Al3AsSb2 in P3m1 (uniaxial strain ∥ [0001]: -1.5%) was studied in DFT-PBEsol, where its lowest zone-centre optic mode frequency (negative when imaginary) equals 43.19 cm^-1, its Tr(κL)/3 at 300 K equals 26.07 W/m·K, its κph(300 K) perpendicular to the c axis equals 28.67 W/m·K, its lattice contribution to the c-axis thermal conductivity at 300 K equals 20.87 W/m·K and its average κL at 300 K (isotopically pure) equals 26.44 W/m·K.
GeC in R-3m (+3% uniaxial strain along [1-100]) was studied in DFT-PBEsol, where its lowest zone-centre optic mode frequency (negative when imaginary) equals 126.5 cm^-1, its Tr(κL)/3 at 300 K equals 122.0 W/m·K, its κph(300 K) perpendicular to the c axis equals 129.8 W/m·K and its average κL at 300 K (isotopically pure) equals 180.1 W/m·K.
Within PET-OMat-S (machine-learned potential), CuRhTi2 in P4/mmm is found to have a lowest zone-centre optic mode frequency (negative when imaginary) of 103.9 cm^-1.
Within DFT-PBEsol, anatase O2Ti in I41/amd (+3% (110) biaxial strain) is found to have a lowest zone-centre optic mode frequency (negative when imaginary) of 122.6 cm^-1, a Tr(κL)/3 at 300 K of 7.352 W/m·K, a κph(300 K) perpendicular to the c axis of 8.818 W/m·K, a lattice contribution to the c-axis thermal conductivity at 300 K of 4.419 W/m·K and an average κL at 300 K (isotopically pure) of 7.368 W/m·K. When O2Ti (I41/amd) is measured, the thermal conductivity is 13.9 W/(m K) (film, 345 nm, in the basal plane, 295 K, beam-offset time-domain thermoreflectance) and the thermal conductivity is 4.3 W/(m K) (film, 345 nm, along c, 295 K, time-domain thermoreflectance). When O2Ti (anatase, I41/amd) is measured, the thermal conductivity is 5.7 W/(m K) (300 nm polycrystalline sputtered film, through-thickness, electrical conductivity below 3 S/m, pulsed light heating thermoreflectance).
Within MACE-MPA-0 (machine-learned potential), N2TiZr in P-6m2 (fixed ZrMoN2 cell) (remark: doubtful: it relaxed to a cell whose proportions differ from the given one's by over 8%) is found to have a lowest zone-centre optic mode frequency (negative when imaginary) of 174.6 cm^-1.
Within DFT (LDA), Se2SnZn in P-4m2 is found to have a lowest zone-centre optic mode frequency (negative when imaginary) of 29.09 cm^-1.
Al2InSb3 in I-4m2 was studied in DFT-PBEsol, where its lowest zone-centre optic mode frequency (negative when imaginary) equals 43.73 cm^-1, its Tr(κL)/3 at 300 K equals 13.13 W/m·K, its κph(300 K) perpendicular to the c axis equals 15.14 W/m·K and its average κL at 300 K (isotopically pure) equals 13.25 W/m·K.
2H-ScCuO2 in P63/mmc was studied in DFT-PBEsol, where its lowest zone-centre optic mode frequency (negative when imaginary) equals 51.30 cm^-1, its Tr(κL)/3 at 300 K equals 15.01 W/m·K, its κph(300 K) perpendicular to the c axis equals 13.35 W/m·K, its lattice contribution to the c-axis thermal conductivity at 300 K equals 18.33 W/m·K and its average κL at 300 K (isotopically pure) equals 15.20 W/m·K.